Simulation summary

| Formula | Space group | Case | Method | Remark | Result | observed |
|---|---|---|---|---|---|---|
| titanium niobium oxide TiNbO4 | C2/m | - | r2SCAN+U | - | formation enthalpy -3.11 eV atom⁻¹ | - |
| wurtzstannite Cu2HgGeS4 | - | - | DFT (r2SCAN) | - | average volume per atom 19.9 Å^3/atom | Cu2HgGeS4 (I-42m): volume = 19.84 Å³/atom (diffraction) |
| Zr3S2Se4 | R3 | - | vdW-DF3-opt1 | - | calculated electronic band gap 0.33 eV | - |
| intermetallic Fe2TiGa | P4/mmm | - | DFT (r2SCAN) | - | largest on-site spin moment (sphere-integrated) 2.30 μ_B | - |
| radium actinium niobium oxide Ra2AcNbO6 | C2/m | - | r2SCAN shifted to the HSE06 gap | - | n (E ∥ b, λ = 589 nm) 2.09; refractive index at 589 nm in a direction 15° from the a axis 2.09; refractive index at 589 nm at 20° to the c axis 2.10 | - |
| nickel zinc germanide Ni3Zn2Ge | Cmmm | - | DFT (r2SCAN) | - | optical dielectric constant (real part, 633 nm) -3.5; imaginary part of the dielectric function at 633 nm 12 | - |
| β-Ga2O3 | - | pair made of Ga-site Al and Ga-site Hf (Al_{Ga}–Hf_{Ga}) | DFT (r2SCAN) | - | E_bind for Al_{Ga}⁰ + Hf_{Ga}⁺ → (Al_{Ga}-Hf_{Ga})⁺ (positive = bound) 0.03 eV | - |
| As2SeS2 | R-3m | electrons | r2SCAN + SOC | The undoped crystal's own electrons and holes change the coefficient by 10 μV/K or more up to 10¹⁹ per cm³ at 900 K, and the second set's often at heavier doping and lower temperature too. Those values hang on the gap, and on giving electrons and holes the same relaxation time. r2SCAN usually makes a gap too narrow. HSE06 gives these bands a gap of 1.16 eV | Seebeck coefficient at 900 K and a carrier concentration of 1e+18 cm⁻³ -291 μV/K; Seebeck coefficient at 900 K and a carrier concentration of 1e+19 cm⁻³ -456 μV/K; Seebeck coefficient at 900 K and a carrier concentration of 1e+20 cm⁻³ -286 μV/K; Seebeck coefficient at 900 K and a carrier concentration of 1e+21 cm⁻³ -157 μV/K | - |
| AlBP2 | Pmn21 | Al-site Ga (Ga_{Al}), substituted fraction x = 1/8 | r2SCAN+D4 | - | substitution energy E_sub 0.31 eV | - |
| magnesium aluminum selenide Mg2Al2Se5 | P-3m1 | - | a hybrid's calculation of manganese's light (HSE06 ΔSCF on r2SCAN+U's structure, scaled to measurement) | - | Eem(Mn²⁺) 1.739 eV | - |
| strontium nickel silver silicide Sr2NiAgSi6 | Amm2 | - | DFT-PBEsol | - | electronic DOS in a window of about ±0.4 eV centered on the Fermi energy 0.307 states/eV per atom; isotropic shear modulus μ (Hill approximation) 49.22 GPa; Hill-averaged Young's modulus 124.5 GPa; highest Γ-point phonon frequency of the simulation cell 373.0 cm^-1; enthalpy of mixing ΔH_mix from the I4mm end members SrAgSi3 and SrNiSi3 -7.266 meV/atom; VRH Poisson's ratio 0.265 | - |
| Y6SnTe2Se3 | C2/m | - | r2SCAN+rVV10 | - | density of states at the Fermi level with spin-orbit coupling 0.39 per eV per atom | - |
| francium potassium ytterbium iodide Fr2KYbI6 | Fm-3m | - | hybrid DFT (HSE06) | - | calculated electronic band gap 1.63 eV | - |
| Ca2IrPt3Al4 | P-4m2 | - | DFT (r2SCAN) | - | modulus of rigidity (G) 40.4 GPa; modulus of elasticity 109 GPa; transverse contraction ratio 0.35; crystal density 8.71 g/cc; B 121 GPa; universal anisotropy 0.17 | - |
| calcium magnesium sulfide CaMgS2 | P4/mmm | - | DFT (r2SCAN) | - | minimum Ca–S interatomic distance 2.74 Å; minimum Mg–S interatomic distance 2.74 Å | - |
| Ag2HgGeS4 | I-42m | Hg-site Er (Er_{Hg}), defect formation energy minimized over growth conditions | r2SCAN with HSE06 band edges | - | midgap formation energy 0.77 eV | - |
| Mg2SnSiP4 | I-4 | - | DFT (r2SCAN) | signs depend on the cell's orientation | clamped-ion electro-optic coefficient r63 3.11 pm/V; clamped-ion electro-optic coefficient r41 2.92 pm/V; clamped-ion electro-optic coefficient r51 0.90 pm/V; clamped-ion electro-optic coefficient r13 0.96 pm/V | - |
| Ba2VN3 | Cmce | - | DFT (r2SCAN) | - | calculated min. direct gap 1.78 eV | - |
| Si2CN4 | Aea2 | under biaxial strain of +1% in the (001) plane | HSE06+BSE | - | binding energy Eb of the lowest-energy direct exciton 1.441 eV; refractive index n at 589 nm with electron-hole interaction 1.881 | - |
| cesium samarium copper sulfide CsSm2CuS4 | Cmcm | - | hybrid DFT (HSE06) | - | highest Γ-point phonon frequency without LO–TO splitting (HSE06) 317 cm^-1; dS/dΩ of the strongest Raman line with ω > 50 cm⁻¹ (HSE06) 218.1 10⁻⁹ per cm and steradian; sum of HSE06 scattering efficiencies of all Raman peaks above 50 cm⁻¹ excluding longitudinal optical phonons 960.1 10⁻⁹ per cm and steradian; fraction of the total integrated Raman intensity in the strongest peak (HSE06) 23 % | - |
| Ti2O3(0001)/InGaSb2(100) [zincblende (110)] | - | - | r2SCAN+rVV10 | this method failed a lab check: work of separation | separation work 1.25 J/m2 | - |
| Ba3V2O8 | R-3m | holes | r2SCAN + SOC | - | Seebeck coefficient at room temperature and a carrier concentration of 1e+18 cm⁻³ 704 μV/K; Seebeck coefficient at room temperature and a carrier concentration of 1e+19 cm⁻³ 506 μV/K; Seebeck coefficient at room temperature and a carrier concentration of 1e+20 cm⁻³ 313 μV/K; Seebeck coefficient at room temperature and a carrier concentration of 1e+21 cm⁻³ 146 μV/K | - |
| Ti4GeSi3 | P21/m | - | DFT (r2SCAN) | - | root-mean-square displacement of Ti along one axis at 298 K 0.063 Å; root-mean-square displacement of Ge along one axis at 298 K 0.063 Å; root-mean-square displacement of Si along one axis at 298 K 0.065 Å | - |
| thallium rhodium sulfide TlRh5S8 | C2/m | - | DFT (r2SCAN) | - | crystal density 6.19 g/cc; cohesive energy (E_coh) 4.36 eV atom⁻¹ | - |
| C6H20N2S6 | P2/c | - | r2SCAN+rVV10 | - | distance to the convex hull 81 meV/atom; cohesive energy (E_coh) 3.72 eV atom⁻¹; crystal density 1.40 g/cc | - |
| Cs2MnBr4Cl2 | I4/mmm | - | r2SCAN+U+rVV10 | - | Vzz at the Cs nucleus -1.12 ×10²¹ V/m²; Cs-site field-gradient asymmetry parameter 0.01; Cs NQCC (absolute value) 0.093 MHz; position of the highest-frequency peak in the cesium NQR spectrum 0.020 MHz; Vzz at the Mn nucleus -0.89 ×10²¹ V/m²; Mn-site field-gradient asymmetry parameter 0.00 | - |
| rhodium nickel selenide RhNi3Se8 | P-3m1 | ultrathin sheet, 1 layer thick | r2SCAN+rVV10 | - | formation enthalpy -0.25 eV atom⁻¹ | - |
| rubidium zinc hydride Rb2ZnH4 | Pnma | native H interstitial (H_{i}), chemical potentials set by the host's decomposition products | r2SCAN with HSE06 band edges | further charges may be stable | formation energy in the +1 charge state with the Fermi level at the valence band maximum -1.05 eV; formation energy in the 0 charge state with the Fermi level at the valence band maximum 2.24 eV; formation energy in the -1 charge state with the Fermi level at the valence band maximum 5.39 eV | - |
| BaNiTeO6 | P312 | - | r2SCAN+U | - | me* (∥ ab) 1.8 m_0; electron effective mass along [001] 4.5 m_0 | - |
| YMnTeO6 | C2/c | - | r2SCAN+U | - | energy offset ΔE to the next same-spin valence band 0.00 eV | - |
| YRuGeSi | P21/m | - | DFT (r2SCAN) | - | Vzz at the Ge nucleus -9.74 ×10²¹ V/m²; Ge-site field-gradient asymmetry parameter 0.47; Ge NQCC (absolute value) 46.2 MHz; position of the highest-frequency peak in the germanium NQR spectrum 7.56 MHz; Vzz at the Si nucleus -2.76 ×10²¹ V/m²; Si-site field-gradient asymmetry parameter 0.58 | - |
| Cu2CdGeTeS3 | Cm | - | DFT (r2SCAN) | - | formation enthalpy -0.42 eV atom⁻¹ | - |